r²SCAN run on La6Mg23Si(3 1 1) in Fm-3m finished: γ_surf = 0.92 J m-2
r²SCAN run on SrCaRu2O6 in Pmc21 finished: Sr 4d partial density of states at the Fermi level per eV per Sr atom = 0.025, Ca 3d partial density of states at the Fermi level per eV per Ca atom = 0.024, Ru 4d partial density of states at the Fermi level per eV per Ru atom = 0.99, O 2p partial density of states at the Fermi level per eV per O atom = 0.14
HSE06 + spin-orbit coupling run on gallium antimonate in Cmmm, negative charge carriers (e⁻) finished: Seebeck coefficient at 600 K and a carrier concentration of 1e+18 cm⁻³ = -409 μV/K, Seebeck coefficient at 600 K and a carrier concentration of 1e+19 cm⁻³ = -218 μV/K, Seebeck coefficient at 600 K and a carrier concentration of 1e+20 cm⁻³ = -72 μV/K
r²SCAN run on SrAuAl3 in I4mm finished: unscreened Drude ħω_p = 5.46 eV, lowest unscreened intraband plasma energy over electric-field directions = 5.34 eV, lowest-energy plasmon = 12.64 eV, Q_LSP (−ε′/ε″) at 633 nm = 0.29, percentage of solar radiation absorbed by an opaque slab = 38 %, visible light transmittance of a 10 nm film = 26 %
HSE06 run on InFeCl6 in P-1 (remark: doubtful: the result may have an error that comes from the set-up or the analysis) finished: largest atomic spin magnetic moment = 4.169 μ_B
PBEsol run on CaIn2Te4 in Cccm (remark: without LO-TO splitting) finished: highest-frequency Γ mode without LO–TO splitting = 194 cm⁻¹
r²SCAN+rVV10 and r²SCAN run on WMo2Te2Se4 in P3m1 finished: ⟨ε∞⟩ = 13.10
r²SCAN, from the optical spectrum run on FeCo5Ga4 in R-3m, wavelength: 555, thickness: 200 finished: conduction-electron plasma energy = 3.60 eV
r²SCAN+rVV10 shifted to the HSE06 gap run on Rb5CmO4 in Pmmn finished: calculated optical absorption onset relative to Eg = 0.91 eV, optical absorption edge at 10 μm⁻¹ (direct transitions only) = 4.69 eV, coefficient of direct absorption for 589 nm light = 0.00 per μm, theoretical maximum power conversion efficiency of a 0.5 μm thick solar cell from direct absorption = 1.8 %
optB86b-vdW run on α-dysprosium(III) sulfide finished: average volume per atom = 21.1 Å³/atom; vs experiment: volume = 21.38 Å³/atom (diffraction)
MS1 run on HfS in I41md finished: average volume per atom = 16.9 Å³/atom
r²SCAN run on orthorhombic molybdenum digermanide, evaluated at temperature T = 300 K finished: cutoff frequency for 50% of the phonon heat transport in 100 nm grains = 122 cm⁻¹, cutoff frequency for 90% of the phonon heat transport in 100 nm grains = 210 cm⁻¹